Formula & Space group & Functional & Result & measured \\
\hline
HfTaCo2 & Cmcm & r2SCAN+SOC & magnetic anisotropy constant 0.088 MJ/m³; spin magnetisation 0.55 T & - \\
MnSiN2 (manganese silicon nitride) & Pna21 & r2SCAN+SOC & magnetic anisotropy constant 0.10 MJ/m³; magnetic anisotropy energy 0.027 meV per magnetic atom & - \\
Cr2Pd9Zn & P4/mmm & r2SCAN+SOC & magnetic anisotropy constant -0.35 MJ/m³; magnetic anisotropy energy -0.19 meV per magnetic atom & - \\
LaMnAgSi2 & I-4m2 & r2SCAN+SOC & magnetic anisotropy constant -0.41 MJ/m³; magnetic anisotropy energy -0.25 meV per magnetic atom; spin magnetisation 0.48 T & - \\
Hf3V2Ge3 & P63/mcm & r2SCAN+SOC & magnetic anisotropy constant -3.91 MJ/m³; magnetic anisotropy energy -1.6 meV per magnetic atom & - \\
MgRu2O6 & P42/mnm & r2SCAN+SOC & magnetic anisotropy constant -2.67 MJ/m³; magnetic anisotropy energy -0.80 meV per magnetic atom & - \\
TiV6Cr2 & C2/m & r2SCAN+SOC & magnetic anisotropy constant 0.022 MJ/m³; spin magnetisation 0.19 T & - \\
NbCoP & Pnma & r2SCAN+SOC & magnetic anisotropy constant 0.50 MJ/m³; magnetic anisotropy energy 0.12 meV per magnetic atom; magnetic anisotropy field 5.3 T; magnetic hardness parameter 3.36; bound on the energy product 11 kJ/m³; spin magnetisation 0.24 T & - \\
Ni4Au & I4/m & r2SCAN+SOC & magnetic anisotropy constant 0.95 MJ/m³; magnetic anisotropy energy 0.089 meV per magnetic atom; magnetic anisotropy field 4.3 T; magnetic hardness parameter 1.97; bound on the energy product 62 kJ/m³; spin magnetisation 0.56 T & Ni0.8Au0.2 (alloy, fcc, Fm-3m): saturation magnetisation = 0.225 T (298 K, 1150 Å thick film, VSM) \\
VCu2 & P6/mmm & r2SCAN+SOC & magnetic anisotropy constant 0.080 MJ/m³; magnetic anisotropy energy 0.018 meV per magnetic atom & - \\
Ni15RhAl4 & P4/mmm & r2SCAN+SOC & magnetic anisotropy constant -0.15 MJ/m³; magnetic anisotropy energy -0.035 meV per magnetic atom; spin magnetisation 0.37 T & - \\
CrMnRu4Ga2 & P4/mmm & r2SCAN+SOC & magnetic anisotropy constant 0.085 MJ/m³; magnetic anisotropy energy 0.028 meV per magnetic atom & - \\
Hf2VNi9 & P4/mmm & r2SCAN+SOC & magnetic anisotropy constant -0.13 MJ/m³; magnetic anisotropy energy -0.12 meV per magnetic atom; spin magnetisation 0.11 T & - \\
hexagonal MnPtGa & P63/mmc & r2SCAN+SOC & magnetic anisotropy constant 2.50 MJ/m³; magnetic anisotropy energy 0.71 meV per magnetic atom; magnetic anisotropy field 6.0 T; magnetic hardness parameter 1.70; bound on the energy product 217 kJ/m³; spin magnetisation 1.04 T & saturation moment per atom = 1.05 μB (Ni2In type, powder, magnetometry) \\
MnSn5Br12 & C2/m & r2SCAN+SOC & magnetic anisotropy constant 0.0002 MJ/m³; magnetic anisotropy energy 0.0006 meV per magnetic atom; spin magnetisation 0.10 T & - \\
NbCoRuIn & F-43m & r2SCAN+SOC & magnetic anisotropy constant -0.20 MJ/m³; magnetic anisotropy energy -0.076 meV per magnetic atom & - \\
CrCo3Ni & P-1 & r2SCAN+SOC & magnetic anisotropy constant 0.88 MJ/m³; magnetic anisotropy energy 0.060 meV per magnetic atom; magnetic anisotropy field 4.1 T; magnetic hardness parameter 1.96; bound on the energy product 57 kJ/m³; spin magnetisation 0.53 T & - \\
LiMnBr3 & P21/m & r2SCAN+SOC & magnetic anisotropy constant 0.13 MJ/m³; magnetic anisotropy energy 0.10 meV per magnetic atom & - \\
Ti2VIn & P4/mmm & r2SCAN+SOC & magnetic anisotropy constant -0.14 MJ/m³ & - \\
Mn5Pt6Ga & Immm & r2SCAN+SOC & magnetic anisotropy constant 0.71 MJ/m³; magnetic anisotropy field 6.3 T; magnetic hardness parameter 3.33; bound on the energy product 16 kJ/m³; spin magnetisation 0.28 T & - \\
Mn (manganese) & Im-3m & r2SCAN+SOC & magnetic anisotropy constant 0.030 MJ/m³; magnetic anisotropy energy 0.0028 meV per magnetic atom & - \\
HfTa2Fe3 & P4/mmm & r2SCAN+SOC & magnetic anisotropy constant 8.07 MJ/m³; magnetic anisotropy energy 1.5 meV per magnetic atom; spin magnetisation 0.17 T & - \\
Tl3Mn2Cl7 & I4/mmm & r2SCAN+SOC & magnetic anisotropy constant 0.028 MJ/m³; magnetic anisotropy energy 0.028 meV per magnetic atom & - \\
FeAt2 & Ibam & r2SCAN+SOC & magnetic anisotropy constant 8.04 MJ/m³; magnetic anisotropy energy 5.7 meV per magnetic atom & - \\